Computed values

r2SCAN run on Ga2O9P2Rb2 [#2] finished: enthalpy of formation = -2.35 eV/atom
r2SCAN run on GaIrNi [#12] finished: enthalpy of formation = -0.31 eV/atom
PBEsol run on C5Zr4 [#87] finished: enthalpy of formation = -0.02 eV/atom
r2SCAN+rVV10 run on AuCuIn [#187] (remark: doubtful: it includes the strain energy of another functional's geometry) finished: enthalpy of formation = -0.02 eV/atom
r2SCAN run on Ca3Fe4Si4 [#217] finished: enthalpy of formation = -0.33 eV/atom
r2SCAN+rVV10 run on KBaHI2 [P4/nmm] finished: enthalpy of formation = -1.53 eV/atom
HSE06 run on KFeO2 (potassium monoferrite) [#122] finished: enthalpy of formation = -1.78 eV/atom [experiment: KFeO2 (Pbca): formation enthalpy -691 kJ/mol (298 K, thermochemical tables)]
SCAN run on CuIrNbRu [#47] finished: enthalpy of formation = -0.25 eV/atom